Simulation summary

Y3SiTe2 (Immm) | r2SCAN | free-carrier plasma frequency: 3.6 eV | root mean square electron velocity on the Fermi surface: 0.64 ×10⁶ m/s | N(EF) for both spins: 0.34 per eV per atom | Eliashberg coupling constant λ: 0.24 | transport e-ph coupling strength (λtr): 0.29 | energy below which phonons contribute 50% of the transport coupling constant λtr: 14 meV
ordered CdSe₀.₇₅Te₀.₂₅ (#8), +2.4% (100) biaxial strain, out-of-plane dimension fixed | vdW-DF-cx | computed electronic band gap: 0.41 eV
Os₄CeP₁₂ (#204) | r2SCAN | 1D u_rms(Ce) at 298 K: 0.089 Å | 1D u_rms(Os) at 298 K: 0.045 Å | 1D u_rms(P) at 298 K: 0.057 Å
Ba3YZr2O9 (P-3m1) | HSE06 | computed electronic band gap: 0.00 eV
Pb₅Ge₃O₁₁ (#143) | optB86b-vdW | polycrystalline shear modulus G: 22.6 GPa | E (polycrystalline average): 56.8 GPa | polycrystalline Poisson's ratio ν: 0.258 | c11: 67.0 GPa | c12: 24.9 GPa | c13: 19.4 GPa [observed: shear modulus 23.82 GPa (trigonal, single crystal, 298 K, Hill average of single-crystal constants, adiabatic, ultrasonic pulse), Poisson's ratio 0.249 (trigonal, single crystal, 298 K, Hill average of single-crystal constants, adiabatic, ultrasonic pulse), C11 68 GPa (298 K, ultrasonic), C12 25.2 GPa (298 K, ultrasonic pulse superposition), C13 17.9 GPa (298 K, ultrasonic pulse superposition)]
AuRu (#129) | r2SCAN | minimum optical phonon frequency ω_min at the Γ point (imaginary modes negative): 59.72 cm⁻¹
B₂NP (#31), at p = 6 GPa | r2SCAN | unit-cell edge length a: 2.854 Å | unit-cell parameter b: 5.029 Å | c-axis length: 4.702 Å | calculated density: 3.278 g cm⁻³ | mean nearest-neighbour distance: 1.669 Å | minimum first-shell coordination distance d_min of N: 1.572 Å
La₂Si₂O₇(011) contacted by LuMg(100) | r2SCAN+rVV10 with HSE06 band edges (remark: this method failed a lab check: a barrier's change between two metals on one substrate) | Ec − EF at the interface: 1.69 eV | EF − Ev at the interface: 5.26 eV
Mn3Pt12Si (P4/mmm) | r2SCAN | bare plasma frequency ωpl: 4.07 eV | vF,rms: 3.62 ×10⁵ m/s | ρ·λ: 11.9 ×10⁻¹⁶ Ω m² | lowest plasma frequency ωp: 3.59 eV | largest intraband plasma frequency: 4.29 eV | electrical resistivity times electron mean free path (ρ·λ) for transport along the best axis: 10.8 ×10⁻¹⁶ Ω m²
Zn₄Au₂Sr (#136) | r2SCAN | average atomic basin volume of strontium from Bader analysis: 18.0 Å³ | average atomic basin volume of gold from Bader analysis: 26.0 Å³ | average atomic basin volume of zinc from Bader analysis: 15.2 Å³
ZnNaKTe₂ (#15) | r2SCAN+rVV10 | mean atomic volume: 33.4 Å³ per atom
Ga₂VTi₃ (#164) | r2SCAN | ρλ along the worst axis: 25.7 ×10⁻¹⁶ Ω m² | current spin polarization: -40 %
LuYCl₂F₄ (#139) | r2SCAN | calculated density: 3.523 g cm⁻³ | mean nearest-neighbour distance: 2.251 Å | unit-cell edge length a: 6.072 Å | c-axis length: 10.50 Å | mean separation ⟨d⟩ between fluorine and its 2 closest neighbors: 2.147 Å | mean separation ⟨d⟩ between chlorine and its 2 closest neighbors: 2.625 Å
CsKEu2Sb2 (P4mm) | r2SCAN+rVV10 | magnitude of e²qQ/h at the K site: 0.796 MHz | highest-frequency K NQR line: 0.398 MHz | europium electric field gradient (Vzz): 5.05 ×10²¹ V/m² | EFG asymmetry (Eu): 0.07 | magnitude of e²qQ/h at the Eu site: 110 MHz | highest-frequency Eu NQR line: 33.0 MHz
MoDyO₄Cl (#12), Pm substitutional on Dy, defect formation energy minimized over growth conditions | r2SCAN with HSE06 band edges | formation energy at the VBM for charge state 0: -0.02 eV
Mg₂SrS₃ (#164), T = 600 K | r2SCAN | third-order force as a percentage of the second-order force for classical thermal displacements: 26 | 100 × τ_4ph⁻¹/τ_total⁻¹ for heat-carrying modes: 19 | off-diagonal contribution to lattice thermal conductivity in percent: 18
Mn₂MgC (#194) | r2SCAN | ratio of absorption cross-section to particle volume for a small sphere suspended in water at wavelengths of 400 to 700 nm: 17 μm²/μm³ | ratio of absorption cross-section to particle volume for a small sphere suspended in water at wavelengths of 700 to 1350 nm: 6.1 μm²/μm³
Na4Ge2Se5 (P-1) | r2SCAN+rVV10 | electron band mass: 0.59 m₀
LaZnGa (P63/mmc) | r2SCAN | B: 63 GPa
HfInCuSe₃ (#63) | r2SCAN | copper electric field gradient (Vzz): 0.67 ×10²¹ V/m² | EFG asymmetry (Cu): 0.81 | magnitude of e²qQ/h at the Cu site: 3.58 MHz | highest-frequency Cu NQR line: 1.98 MHz | indium electric field gradient (Vzz): -1.57 ×10²¹ V/m² | EFG asymmetry (In): 0.43
GaAu₂Y (#194), (0001)-oriented surface, top layer Au, then Y | r2SCAN | work function: 4.50 eV
ordered MgSn₀.₅Si₀.₅P₂ (#82), As substitutional on Si | HSE06 | (+/0) level relative to the valence band maximum: 1.70 eV | (+/0) level's depth below the conduction band minimum: 0.64 eV | (0/-) level relative to the valence band maximum: 2.08 eV | (0/-) level's depth below the conduction band minimum: 0.26 eV
CdSnP₂(100)/AlInP₂(001) [zincblende (100)] stack, coincidence cell 4 | r2SCAN+rVV10 | shortest interatomic distance across the interface: 2.32 Å
rock-salt YbSe (#225) | PBEsol | mean atomic volume: 23.5 Å³ per atom [observed: volume 26.09 Å³/atom (diffraction)]
NiBaSi₂ (#166) | r2SCAN | NN Ni–Si separation: 2.36 Å | NN Ba–Si separation: 3.33 Å
amorphous Si62Na25Al13 oxide | r2SCAN (remark: a learned potential made the glass) | static dielectric constant: 5.571
LaYSb (I4/mmm) | r2SCAN+rVV10 | mean atomic volume: 29.3 Å³ per atom
Cu₂PtCo₂ (#123) | r2SCAN | mean atomic volume: 12.1 Å³ per atom
ScK₃Ge₂O₇ (#194) | r2SCAN | Ge 4p PDOS per atom integrated over occupied states: 1.0 | band center ε_4p − E_VBM of occupied Ge states: -3.67 eV | O 2p PDOS per atom integrated over occupied states: 5.1 | band center ε_2p − E_VBM of occupied O states: -1.87 eV
Ti3WN6 (P4/nmm) | r2SCAN | calculated density: 5.85 g cm⁻³ | cohesive energy: 6.31 eV atom⁻¹ | N(EF): 0.25 per eV per atom
SnInTe₂ (#166) | r2SCAN+rVV10 | degree of current spin polarization (negative when minority-spin dominated): 0.00 % | root mean square Fermi velocity: 7.94 10⁵ m/s | minimum plasma frequency over all directions: 4.59 eV | ρλ figure of merit: 19.0 10⁻¹⁶ Ω m² | ρλ along the best axis: 17.5 10⁻¹⁶ Ω m² | ρ0λ along the worst transport axis: 19.8 10⁻¹⁶ Ω m²
Ni₃Fe₂(SeO₃)₆·2H₂O (#2) | r2SCAN+U+rVV10 | computed monolayer Eg,dir − Eg: 0.00 eV | monolayer ionization potential: 6.12 eV | vacuum potential step across an isolated monolayer: 0.00 eV | computed Eg(monolayer) − Eg(bulk): 0.05 eV | isolated-layer net areal moment density m/A: 0 μB per nm²